Simulation summary

Formula; Space group; Case; Theory; Remark; net magnetic moment μ [μB/atom]; experiment
OsPt2; P-3m1, no. 164; -; optB86b-vdW; -; 0.00; -
D022 VPt3; -; -; r2SCAN+rVV10; -; 0.25; saturation moment per atom = 0.025 μB (4.2 K, high-field magnetization to 150 kOe)
Ni2CuSn; P4/mmm, no. 123; with the lattice vectors of Pd2CuSn; HSE06; -; 0.26; -
C28H30N4NiO8; P-1, no. 2; -; r2SCAN+rVV10; -; 0.03; -
Y2TiInN; P4/mmm, no. 123; -; HSE12s; -; 0.40; -
hexagonal FeGe; P6/mmm; -; vdW-DF2; in its own antiferromagnetic order; 0.00; FeGe (cubic B20, P213): saturation moment per atom = 0.5 μB
CoRh2; Cm, no. 8; -; r²SCAN; -; 1.10; -
RbLa20Ag3S32; I-4, no. 82; -; r2SCANh; -; 0.00; -
CsTcH2F8; P-1, no. 2; -; r²SCAN; -; 0.17; -
LaY2Ni6; P6/mmm, no. 191; -; r²SCAN; -; 0.00; -
CoTi2S4; C2/m, no. 12; -; r²SCAN; -; 0.00; -
PdAuF5; P-1, no. 2; -; r²SCAN; -; 0.00; -
1T-vanadium diselenide; P-3m1, no. 164; under +4.5% shear between [1-100] and [11-20]; LDA (VWN); -; 0.04; -
Hf3Ni3Sb4; I-43d; -; HSE06; -; 0.00; -
Sm2PdGa3; Cm, no. 8; -; r²SCAN; 4f moments left out; 0.00; -
Ba2CrF6; P2_1/c, no. 14; -; r2SCAN+U; -; 0.00; -
AsTeSe2; P1, no. 1; -; r2SCAN+rVV10; -; 0.00; -
HoAgBi2; P4/nmm, no. 129; -; r2SCAN+rVV10; 4f moments left out; 0.00; -
Li2BaI4; I-42d, no. 122; -; r²SCAN; -; 0.00; -
RaAmF5; C2/c, no. 15; -; r²SCAN; -; 0.00; -
FeCo2Rh; C2/m, no. 12; -; PBEsol; -; 1.62; -
VFe6Al5; P2/m; -; r²SCAN; -; 0.00; -
BiMg2MnO6; R3, no. 146; -; r²SCAN; -; 0.20; -
C26H26O2N10S14; P-1, no. 2; -; r2SCAN+D4; -; 0.00; -